Computed values

Q: What does r2SCAN+U give for Zn3NiO4 (Cm)?
A: The computed min. direct gap is 0.97 eV.

Q: What does r2SCAN+rVV10 give for Rb2Se2 (P-62m)?
A: The computed min. direct gap is 1.50 eV.

Q: What does HSE06 hybrid DFT give for ZnGa2SiSb4 (I-4)?
A: The computed min. direct gap is 0.74 eV.

Q: What does HSE06 hybrid DFT give for ScNbO4 (Cmmm)?
A: The computed min. direct gap is 3.73 eV.
Experiment gives ScNbO4 (monoclinic wolframite-type, P2/c) a band gap of 4.8 eV (powder, UV-vis diffuse reflectance).

Task: estimate the HSE06 hybrid DFT result for LuCuS2 (P3m1).
Answer: computed min. direct gap 3.13 eV and computed band gap in the presence of spin-orbit coupling 2.40 eV

Q: What does HSE06 hybrid DFT give for C17H23NO4 (P1)?
A: The computed min. direct gap is 5.30 eV and the computed band gap in the presence of spin-orbit coupling is 5.18 eV.

Q: What does HSE06 hybrid DFT give for CuHg2AlTe4 (I-42m)?
A: The computed min. direct gap is 0.92 eV and the computed band gap in the presence of spin-orbit coupling is 0.65 eV.

Q: What does HSE06 hybrid DFT give for Rb3Ag2CeCl9 (P-3m1)?
A: The computed min. direct gap is 1.06 eV, the computed band gap in the presence of spin-orbit coupling is 0.86 eV and the computed smallest direct gap including spin–orbit coupling (SOC) is 0.93 eV.